r²SCAN shifted to the HSE06 gap run on RbLiCuF6 (space group Imma) finished: refractive index n (λ → ∞) = 3.13, high-frequency dielectric constant = 9.81, long-wavelength birefringence = 1.291, optical birefringence at 589 nm = 0.663, threshold energy for direct absorption of 1 per micrometer = 0.54 eV, calculated onset energy in excess of the band gap Eg = 0.03 eV
r2SCAN run on GaO (space group Imm2) (remark: signs depend on the cell's orientation) finished: electronic EO coefficient r33^el = -0.17 pm/V, electronic EO coefficient r51^el = 0.84 pm/V, electronic EO coefficient r13^el = 0.73 pm/V, electronic EO coefficient r23^el = 0.44 pm/V, electronic EO coefficient r42^el = 0.56 pm/V
r²SCAN+rVV10 run on Ag3TaTe4 (space group P-43m), (100) surface (remark: may be polar) finished: surface energy σ = 0.49 J m⁻²
PET-OMAD-S (machine-learned potential) run on HfK₂Cl₄Br₂ (space group I4/m) finished: lowest optical phonon frequency at Γ (imaginary shown as negative) = 29.29 cm^-1
BEEF-vdW run on rutile VO2 (space group P42/mnm) finished: lowest optical phonon frequency at Γ (imaginary shown as negative) = -261.9 cm^-1
HSEsol run on CdTe finished: high-frequency dielectric constant = 7.21, lowest zone-centre optical mode frequency = 144 cm^-1, frequency of the highest optical mode at the Γ point (LO–TO splitting included) = 169 cm^-1 [experiment: electronic permittivity 7.2 (optical dielectric constant)]
r2SCAN run on Ag₃PdSc₁₀ (space group P6₃/mmc) finished: calculated band gap Eg = 0.00 eV
r2SCAN run on NiCu3 (space group Pmmn) finished: first-neighbor distance r(Cu–Cu) = 2.48 Å, Ni–Cu nearest-neighbor distance = 2.49 Å
r2SCAN run on RbGaBP₂O₉H (space group P2₁/c) finished: H–O nearest-neighbor distance = 0.96 Å, B–O nearest-neighbor distance = 1.46 Å, P–O nearest-neighbor distance = 1.51 Å, Ga–O nearest-neighbor distance = 1.91 Å, Rb–O nearest-neighbor distance = 2.93 Å
r²SCAN+rVV10 run on AuSrSbSe₃ (space group P2₁/m) finished: Sr-site Vzz = -2.37 ×10²¹ V/m², ηQ(Sr) = 0.31, modulus of the strontium nuclear quadrupole coupling e²Qq/h = 17.5 MHz, highest Sr NQR frequency = 2.89 MHz, Sb-site Vzz = -14.9 ×10²¹ V/m², ηQ(Sb) = 0.14
r²SCAN with HSE06 band edges run on chalcopyrite CuBSe₂, Cuᵢ defect finished: number of unpaired electrons (q = +1) = 0.00, number of unpaired electrons (q = -1) = 0.00, number of unpaired electrons (q = -2) = 1
r2SCAN run on AlCrSi (space group Fdd2) finished: imaginary part of the interband dielectric function at 0.5 eV = 16, imaginary part of the interband dielectric function at 0.75 eV = 12, imaginary part of the interband dielectric function at 1 eV = 19, imaginary part of the interband dielectric function at 1.25 eV = 26, imaginary part of the interband dielectric function at 1.5 eV = 21, imaginary part of the interband dielectric function at 2 eV = 16
TM run on SnPb₃Se₂Te₂ (space group Cm) (remark: doubtful) finished: average electron effective mass = 0.21 mₑ
r²SCAN with spin–orbit coupling run on GeO (space group Pca2₁), electron transport finished: (PF/τ)_max (300 K, abs(S) ≥ 100 μV/K) = 24 ×10¹⁰ W/(m K² s)
r²SCAN+rVV10 run on ordered Ba₀.₂₅Sr₀.₇₅S (space group Cmmm) finished: hole effective mass along c = 0.84 mₑ, hole effective mass along a = 0.90 mₑ, hole effective mass along the b axis = 1.1 mₑ
r²SCAN with spin–orbit coupling run on Ba₅Sb₄ (space group Cmce) (remark: The undoped crystal's own electrons and holes change the coefficient by 10 μV/K or more up to 10¹⁹ per cm³ at 600 K and up to 10²⁰ at 900 K, and the second set's often at heavier doping and lower temperature too. Those values hang on the gap, and on giving electrons and holes the same relaxation time. r2SCAN usually makes a gap too narrow. HSE06 gives these bands a gap of 0.69 eV) finished: c-axis electrical conductivity per relaxation time σ/τ of the undoped material at room temperature = 0.0012 ×10¹⁸ per Ω m s, c-axis electrical conductivity per relaxation time σ/τ of the undoped material at 600 K = 0.25 ×10¹⁸ per Ω m s, c-axis electrical conductivity per relaxation time σ/τ of the undoped material at 900 K = 1.5 ×10¹⁸ per Ω m s
HSE06 run on YTe₂Se (space group Cmcm) finished: calculated fundamental gap including spin–orbit effects = 0.00 eV
GFN1-xTB (tight binding) run on WS₂ (space group P6̄m2), under biaxial strain of +0.75% in the (0001) plane (remark: doubtful: it relaxed to a cell whose proportions differ from the given one's by over 8%) finished: volume = 17.7 A^3/atom [experiment: unstrained WS2 (R3m): volume 17.74 Å³/atom (diffraction)]
r²SCAN+rVV10 run on AlCdSbTe (space group R3m) finished: volume = 31.6 A^3/atom
r2SCAN run on Sn₃InMg₂ (space group Cmmm) finished: elastic tensor component C11 = 70.5 GPa, elastic tensor component C12 = 45.0 GPa, elastic tensor component C13 = 42.2 GPa, elastic tensor component C22 = 57.8 GPa, elastic tensor component C23 = 34.8 GPa, elastic tensor component C33 = 74.1 GPa
r2SCAN run on Au₅Pd₆V (space group Cmmm) finished: volume = 15.9 A^3/atom
r2SCAN run on half-Heusler SnPdTi, at T = 600 K finished: lattice contribution to the thermal conductivity = 6.9 W/(m·K), phonon thermal conductivity of the isotopically pure crystal = 7.0 W/(m·K), κL at 100 nm grain size = 4.3 W/(m·K), lattice thermal diffusivity = 3.3 mm²/s, volumetric specific heat at constant volume = 2.08 MJ/(m³ K), heat-capacity-weighted anharmonic phonon linewidth as a percentage of frequency = 1.3
r²SCAN+rVV10 run on InGdBa₃S₆ (space group R3̄c), at T = 600 K finished: lattice contribution to the thermal conductivity = 1.1 W/(m·K), phonon thermal conductivity of the isotopically pure crystal = 1.1 W/(m·K), κL at 100 nm grain size = 0.87 W/(m·K), lattice thermal diffusivity = 0.69 mm²/s, volumetric specific heat at constant volume = 1.53 MJ/(m³ K), heat-capacity-weighted anharmonic phonon linewidth as a percentage of frequency = 6.1
PBE0 run on β-Ga₂O₃, C_O-Fe_Ga associate finished: charge-state transition level (3+/+) referenced to the VBM = 2.81 eV, charge-state transition level (+/0) referenced to the VBM = 3.07 eV, charge-state transition level (0/−) referenced to the VBM = 3.80 eV, charge-state transition level (−/2−) referenced to the VBM = 4.55 eV